Calculated properties

Boltzmann equation in the hybrid HSE06 predicts that rutile-type silica (temperature: 300) has an average κ$_{L}$ at 300 K (HSE06, BTE) of 87.10 W/mK, a lattice contribution to the thermal conductivity at 300 K, minimized over direction (Boltzmann equation, HSE06 hybrid functional) of 67.78 W/mK, a ratio of maximum to minimum directional lattice thermal conductivity at 300 K from the Boltzmann transport equation with HSE06 of 1.86, a HSE06 mean relative line width of the phonon modes at 300 K from the Peierls-Boltzmann equation of 0.45 % and a κ$_{C}$/(κ$_{P}$ + κ$_{C}$) at 300 K (phonon BTE, HSE06) of 0.46 %. Experiment gives it a thermal conductivity of 80 W/(m K) (single crystal, 295 K, time-domain thermoreflectance).
DFT (PBEsol) predicts that ruthenium aluminide (#123) has an in-plane ρ$_{0}$ × λ (⊥ c) of 5.542 10⁻¹⁶ Ω m² and a ρλ figure of merit for c-axis transport of 5.573 10⁻¹⁶ Ω m².
r2SCAN with HSE06 band edges gives an O monovacancy (VO) in strontium copper oxide (SrCu$_{2}$O$_{4}$) (#88) (remark: further charges may be stable) an ε(+/2+) − E$_{v}$ of 0.70 eV, an E$_{c}$ − ε(+/2+) of 1.61 eV, an ε(0/+) − E$_{v}$ of 1.56 eV and an E$_{c}$ − ε(0/+) of 0.75 eV.
SevenNet-0 (machine-learned potential) gives yttrium fluoroselenide (#186) (remark: without LO-TO splitting) a top zone-centre optical mode of 296 cm-1.
r2SCAN meta-GGA predicts that Sr$_{2}$EuCu$_{2}$RuO$_{8}$ (#123) has a magnetic moment per atom of 0.00 μB per atom.
HSE06 hybrid DFT gives InSb$_{3}$S$_{6}$ (#12) a computed E$_{g}$ (direct) of 1.03 eV and a computed E$_{g}$ (with SOC) of 0.96 eV.
r2SCAN shifted to the HSE06 gap gives Au2Al2SeS3 (C2) an absorption threshold for vertical transitions at α = 1 μm⁻¹ of 3.17 eV, a computed offset of the absorption onset above the band gap of 0.47 eV, an absorption threshold for vertical transitions at α = 10 μm⁻¹ of 3.58 eV, a 589 nm absorption coefficient due to k-conserving transitions of 0.00 per μm and a maximum theoretical PV efficiency for a 0.5-micrometer-thick absorber (direct absorption only) of 2.5 %.
r2SCAN meta-GGA gives the K-Li-Sn compound KLiSn (#139) a density of states at the Fermi level of 0.22 per eV per atom.
r2SCAN+DMFT at 600 K with a fixed double counting predicts that the Mn-Be compound MnBe$_{3}$ (#194) (double counting: fixed, bands: r2scan, kelvin: 600) has a resistivity change with the assumed scattering rate scaled by 0.1 of 27 % and an electronic thermal conductivity κ$_{e}$ in the paramagnetic state at 600 K from DMFT of 11.8 W/mK.
r2SCAN+U gives ytterbium nickel oxide (YbNiO$_{3}$) (#14) a m$_{e}$* (DOS) of 4.2 m_0, an effective density of states for electrons at T = 300 K of 2.2e+20 cm^-3, a gap to the next-higher conduction band in the same spin channel of 0.00 eV, an energy of the opposite-spin conduction band minimum above the CBM of 1.53 eV, an effective hole mass of 1.0 m_0 and a density of states effective mass of holes of 1.6 m_0.
HSE06 with spin–orbit coupling gives electrons in LaYO3 (Imma) a (S²σ/τ)_max at T = 300 K of 4.0 ×10¹⁰ W/(m K² s), a (S²σ/τ)_max at T = 600 K of 13 ×10¹⁰ W/(m K² s) and a (S²σ/τ)_max at T = 900 K of 25 ×10¹⁰ W/(m K² s).
r2SCAN meta-GGA gives the Mg-Hf-Zn-In compound MgHfZnIn (#47) a Hf 5d electron count per atom (filled states) of 3.7, a centroid of the occupied Hf 5d PDOS (E$_{F}$ = 0) of -1.78 eV, a Zn 3d electron count per atom (filled states) of 9.9, a centroid of the occupied Zn 3d PDOS (E$_{F}$ = 0) of -7.26 eV, an In 5s electron count per atom (filled states) of 1.3 and a centroid of the occupied In 5s PDOS (E$_{F}$ = 0) of -6.19 eV.
r2SCAN with spin–orbit coupling gives the V-Co-Rh-Zn compound VCoRhZn (#216) an orbital moment of Co for c-axis magnetisation of 0.046 μB, a m$_{L}$(Co) with spins along the a direction of 0.044 μB and a m$_{L}$(Rh) with spins along the a direction of 0.006 μB.
r2SCAN meta-GGA predicts that CaGdCuSeS2 (Cmcm) has a ΔH$_{f}$ of -1.81 eV per atom.
HSE06 hybrid DFT predicts that silver manganese titanium sulfide (AgMnTiS$_{4}$) (#74) has a computed bandgap E$_{g}$ for a single spin orientation of 0.88 eV.
r2SCAN meta-GGA gives the Pt-V-Al compound Pt$_{2}$VAl (#123) an Al quadrupolar coupling magnitude of 0.846 MHz and a position of the highest-frequency peak in the aluminum NQR spectrum of 0.254 MHz.
LAK predicts that CuAs2O4 (P42/mbc) has a ΔH$_{f}$ of -1.22 eV per atom.
PBEsol+U predicts that BaV3O8 (P21/m) (remark: without LO-TO splitting) has a top zone-centre optical mode of 992 cm-1.
r2SCAN meta-GGA gives iron ruthenium phosphide (FeRuP) (#129) a V$_{zz}$(P) of -1.20 ×10²¹ V/m² and a η of the EFG at P of 0.00.
r2SCAN meta-GGA predicts that platinum tin sulfide (PtSnS) (#198) has a pressure coefficient of the band gap dE_g/dP of 9.8 meV/GPa, a computed band gap volume deformation potential of -1.22 eV, a computed a$_{V}$ (lowest direct gap) of -1.10 eV and a bulk modulus of 124 GPa.
r2SCAN meta-GGA gives PdIrSbO$_{6}$ (#163) a Sb 5p electron count per atom (filled states) of 1.0, a centroid of the occupied Sb 5p PDOS (E$_{F}$ = 0) of -6.29 eV, an O 2p electron count per atom (filled states) of 4.9 and a centroid of the occupied O 2p PDOS (E$_{F}$ = 0) of -4.39 eV.
r2SCAN meta-GGA predicts that the Co-Pd-Mn compound Co$_{3}$PdMn$_{4}$ (#229) (at the lattice parameters of Co$_{3}$NiMn$_{4}$) has a density of states within about 0.2 eV of the Fermi energy of 0.637 states/eV per atom, a spin polarization near the Fermi level of 82.78 % and a maximum local spin moment of 3.329 μB.
r2SCAN meta-GGA predicts that the Sc-Ag-Au-Zn compound Sc$_{4}$AgAu$_{2}$Zn (#166) has a Sc-3d N(E$_{F}$) per eV per Sc atom of 0.82, an Ag-4d N(E$_{F}$) per eV per Ag atom of 0.055, an Au-5d N(E$_{F}$) per eV per Au atom of 0.095 and a Zn-3d N(E$_{F}$) per eV per Zn atom of 0.012.
r2SCAN meta-GGA gives the O-Ga pair (O$_{\mathrm{i}}$–Ga$_{\mathrm{Al}}$) in α-alumina (remark: some electrons of Ga_Al–O_i(-4) may be the host's own; Ga_Al–O_i(-4) may not be converged; some electrons of Ga_Al(-2) may be the host's own) a binding energy E$_{b}$ ((Ga$_{\mathrm{Al}}$–O$_{\mathrm{i}}$)$^{4-}$ formed from Ga$_{\mathrm{Al}}^{2-}$ + O$_{\mathrm{i}}^{2-}$, positive if bound) of 0.06 eV.